DFT results

GaAl4N2P3 (I-4m2)
functional: r2SCAN meta-GGA
cell volume per atom: 16 Å3/atom

NbMoO2Br4 (C2/c)
functional: r²SCAN+U+rVV10
cell volume per atom: 27 Å3/atom

Fe-Pt-Ni compound FePtNi14 (Amm2), -1.5% biaxial strain in the (100) plane
functional: MACE-MPA-0 (machine-learned potential)
cell volume per atom: 11 Å3/atom

Nb7Co6 mu phase, +2% uniaxial strain along [1-100]
functional: PET-OMAD-S (machine-learned potential)
cell volume per atom: 14 Å3/atom

Tl3AtBr2 (Immm)
functional: r²SCAN+rVV10
cell volume per atom: 39 Å3/atom

YNi2C2 (yttrium nickel carbide) (Pm)
functional: r2SCAN meta-GGA
cell volume per atom: 12 Å3/atom

Nb4Co6SiGe (P-6m2), 2 + 2 superlattice
functional: r2SCAN meta-GGA
cell volume per atom: 13 Å3/atom

Pa3Ge (Pm-3m)
functional: r2SCAN meta-GGA
cell volume per atom: 22 Å3/atom

LiNaBi2Te4 (lithium sodium bismuth telluride) (P2/m)
functional: r2SCAN meta-GGA
cell volume per atom: 31 Å3/atom

Ba-Sr-Ta-Ir compound Ba3SrTa4Ir4 (I4mm)
functional: GGA-PBEsol
cell volume per atom: 26 Å3/atom

dirubidium pentasulfide (P212121)
functional: r²SCAN+rVV10
cell volume per atom: 28 Å3/atom
lab value: volume = 28.90 Å³/atom (diffraction)

LaHfN2 (R-3m)
functional: r2SCAN meta-GGA
cell volume per atom: 14 Å3/atom

BiNS2F6 (Cmmm)
functional: HSE06+D3
remark: doubtful: two programs disagree under rev-vdW-DF2
cell volume per atom: 18 Å3/atom

K3Lu3Se2S4 (C2/m)
functional: mBEEF
cell volume per atom: 26 Å3/atom

Fe5CoAl6 (P2/m)
functional: r2SCAN meta-GGA
cell volume per atom: 12 Å3/atom

Ni2In-type dicobalt germanide
functional: HSE12
cell volume per atom: 11 Å3/atom